Computed values

Formula, Symmetry, System, Theory, Result, experiment
CuBiOTe, P4/nmm, +0.75% uniaxial strain along [100], r²SCAN, length of lattice vector c 9.615 Å; calculated density 8.814 g/cm^3; average nearest-neighbor distance ⟨d_NN⟩ 2.496 Å; minimum first-shell distance around O 2.348 Å; longest O–neighbour distance in the first coordination sphere 2.359 Å; strain averaged over the two transverse directions -0.234 %, "unstrained CuBiOTe (P4/nmm): a = 4.042, c = 9.532 Å (powder XRD)"
tetragonal Cl4 Li1 Lu1, No. 88, "(100) biaxial strain, ε = -1.2%", r²SCAN, length of lattice vector c 12.79 Å; calculated density 4.177 g/cm^3; average nearest-neighbor distance ⟨d_NN⟩ 2.409 Å; minimum first-shell distance around Li 2.352 Å; longest Li–neighbour distance in the first coordination sphere 2.362 Å; out-of-plane strain normal to (100) 1.310 %, -